Computed values

With LDA, we obtain for Fe2Mn3Pt in P-3m1 (-1.2% biaxial strain in the (0001) plane) a computed band gap E$_{g}$ of 0.00 eV.
With HSE06, we obtain for GaSiO3 in P-31m a computed band gap E$_{g}$ of 5.44 eV.
With SCAN0, we obtain for Cu$_{2}$CdGeS$_{4}$ in Fmm2 a computed band gap E$_{g}$ of 2.57 eV. As measured, Cu2CdGeS4 (orthorhombic wurtzite-like, Pmn21) has a band gap of 2.05 eV (quoted from earlier experiment).
Calculations on the (10-10) surface of BaNi2Ge in P63/mmc (3.6 Å film) with HSE06 yield a computed band gap E$_{g}$ of 0.00 eV.
With HSE06, we obtain for Cs2Sc(HPO3)2Cl in P-3m1 a computed band gap E$_{g}$ of 6.41 eV.
With HSE06+D3(BJ), we obtain for SbCl$_{5}$ in P2$_{1}$/c (pressurized to 1 GPa) a computed band gap E$_{g}$ of 2.95 eV.
Calculations on Nb$_{3}$VO$_{8}$ in Cm with HSE06 yield a computed band gap E$_{g}$ of 0.48 eV.
With DD-r2SCANH with spin-orbit coupling, we obtain for RbVWO6 in Cc a computed band gap E$_{g}$ of 4.49 eV.
Calculations on Ba3ZnRu2O9 in P63/mmc with HSE06 yield a computed band gap E$_{g}$ of 2.71 eV.
Calculations on CaAl$_{2}$F$_{8}$ in C2/m with r2SCAN yield a computed band gap E$_{g}$ of 7.83 eV.
Calculations on SmTbY$_{2}$N$_{4}$ in P2/m with HSE06 (remark: 4f levels left out) yield a computed band gap E$_{g}$ of 0.88 eV.
Calculations on CsNaZnI4 in P21/m with r2SCAN+rVV10 yield a computed band gap E$_{g}$ of 3.65 eV.